Task: estimate the r²SCAN result for tetragonal Co$_{2}$Ga (No. 139).
Answer: bulk elastic modulus 161 GPa

Task: estimate the r2SCAN+rVV10 with HSE06 band edges result for a missing Th atom (VTh) in tetragonal ThNI (No. 129) (at the chemical potential limit most favorable to the defect).
Answer: formation energy (charge +2, Fermi level at VBM) 3.63 eV, formation energy (charge +1, Fermi level at VBM) 4.95 eV, formation energy (charge 0, Fermi level at VBM) 6.82 eV, formation energy (charge -1, Fermi level at VBM) 8.92 eV, formation energy (charge -2, Fermi level at VBM) 10.77 eV and formation energy (charge -4, Fermi level at VBM) 13.23 eV

Q: What does r2SCAN+U give for CsCoF3 (C2/m) (remark: may be too low, without LO-TO splitting)?
A: The highest lattice vibrational frequency is 477 cm-1.

Task: estimate the r2SCAN+rVV10 result for monoclinic BaCa$_{2}$SnI$_{8}$ (No. 10).
Answer: unsigned quadrupole coupling constant (QCC) of Ca 0.452 MHz, position of the highest-frequency peak in the calcium NQR spectrum 0.092 MHz, principal EFG component V$_{zz}$ at the Sn site 3.42 ×10²¹ V/m² and asymmetry parameter η of the Sn EFG tensor 0.40

Task: estimate the r²SCAN result for rhombohedral Cu$_{3}$O$_{2}$ (No. 166).
Answer: shear elastic modulus 12.4 GPa, Young's modulus E 34.6 GPa, Poisson's coefficient ν 0.40, mass density 5.89 g/cc, bulk modulus 54.9 GPa and elastic anisotropy index Aᵁ 1.0

Task: estimate the r²SCAN result for trigonal LiAc$_{3}$Ti$_{2}$O$_{9}$ (No. 164).
Answer: m$_{e}$* in the ab plane 1.4 m0 and electron effective mass along c 1.7 m0

As measured, ZnSe (P63mc) has a band gap of 2.79 eV (single crystal, 295 K, photoconductivity maximum).
Q: What does GW (G0W0@r2SCAN) give for wurtzite ZnSe (No. 186)?
A: The calculated band gap E$_{g}$ is 2.78 eV.

Task: estimate the WC result for Sn2HfGeAs4 (Cm).
Answer: calculated band gap E$_{g}$ 0.23 eV

Task: estimate the HSE result for cubic Tl$_{3}$VS$_{4}$ (No. 217).
Answer: ΔE$_{f}$ -0.66 eV per atom

Q: What does HSE give for a (2 0 1)-oriented orthorhombic TlF surface (No. 57) (Tl-terminated, with F beneath, from the bulk band edges)?
A: The surface EA is 2.58 eV.

Q: What does r2SCAN+rVV10 give for monoclinic CuIrTe$_{4}$ (No. 12)?
A: The elastic tensor component C$_{44}$ is 26.3 GPa, the elastic tensor component C$_{55}$ is 31.7 GPa, the elastic tensor component C$_{66}$ is 31.9 GPa, the elastic tensor component C$_{15}$ is -1.9 GPa, the elastic tensor component C$_{25}$ is -2.7 GPa and the elastic tensor component C$_{35}$ is -6.9 GPa.

Q: What does r2SCAN+rVV10 give for a (2 0 -1)-oriented monoclinic InSiSe$_{3}$ surface (No. 12) (Se-terminated, with Se and In beneath)?
A: The Δz of surface Se (positive away from the slab center) is -0.16 Å.

Q: What does r²SCAN give for tetragonal MgNiP (No. 129)?
A: The R(450 nm) is 37 %, the R(550 nm) is 34 %, the R(633 nm) is 23 % and the R(650 nm) is 22 %.

Task: estimate the r2SCAN+DMFT at 600 K with a fixed double counting result for Fe6Ge2Si (P-62m).
Answer: magnetic-ion PDOS normalized to the total DOS at the poorer DMFT gap edge (0 when the gap is absent or determined by a wide band) 0.00 % and average long-lived magnetic moment of the Fe atoms from DMFT 1.39 μ_B

Q: What does r²SCAN give for Y3Co4Ga4 (I-43m)?
A: The principal EFG component V$_{zz}$ at the Ga site is -9.30 ×10²¹ V/m², the asymmetry parameter η of the Ga EFG tensor is 0.04, the unsigned quadrupole coupling constant (QCC) of Ga is 38.4 MHz and the position of the highest-frequency peak in the gallium NQR spectrum is 19.2 MHz.

Q: What does WC give for tetragonal Li$_{7}$O$_{2}$I$_{3}$ (No. 139)?
A: The volume per atom is 16.4 A^3/atom.